Computed values

When wurtzite Si0.5Ge0.5 is calculated with GFN1-xTB (tight binding), the electron band mass is 0.26 m₀.
We ran r2SCAN+U+rVV10 on AgFeOBr2 [C2/c, No. 15] and found that its theoretical density is 4.78 g/cm³ and its E_hull (compound itself excluded from the hull) is 133 meV per atom.
We ran DFT (r2SCAN) on ferroelectric KH2PO4 and found that its maximum thickness-mode coupling k_t² for longitudinal bulk acoustic waves is 0.2 %, its d33,max is 2.1 pC/N, its maximum longitudinal piezoelectric constant e33 is 0.08 C/m², its largest thin-film transverse piezoelectric coefficient e31,f is 0.11 C/m², its g33,max is 52.0 mV m/N and its maximum energy harvesting figure of merit e31,f²/ε is 0.3 GPa.
We ran hybrid DFT (HSE06) on Pb2BiVO6 [P4/mmm, No. 123] (P = 6 GPa) (remark: not the ground state) and found that its largest on-site spin moment is 0.772 μ_B.
We ran BKS (force field) on β-cristobalite SiO2 [I-42d] (+1.5% biaxial strain in the (001) plane) (remark: doubtful) and found that its strain-induced change in total energy is 3.247 meV per atom and its average in-plane normal stress (+ tensile, − compressive) is 2.027 GPa.
We ran rev-vdW-DF2 on a sheet of PbSe [Cmcm] (3 layers) and found that its cleaving energy is 0.44 J m⁻².
When TaNi2 [I4/mmm, No. 139] (+2% uniaxial strain parallel to [110]) is calculated with DFT (PBEsol), the mean atomic volume is 12.9 Å^3/atom. In the lab, unstrained TaNi2 (I4/mmm) shows a volume of 13.11 Å³/atom (diffraction).
We ran hybrid DFT (HSE06) on ZrS3 [P21/m, No. 11] and found that its calculated band-gap energy is 1.98 eV. As measured, it has an optical gap of 2.2 eV (ZrSe3 type, optical absorption).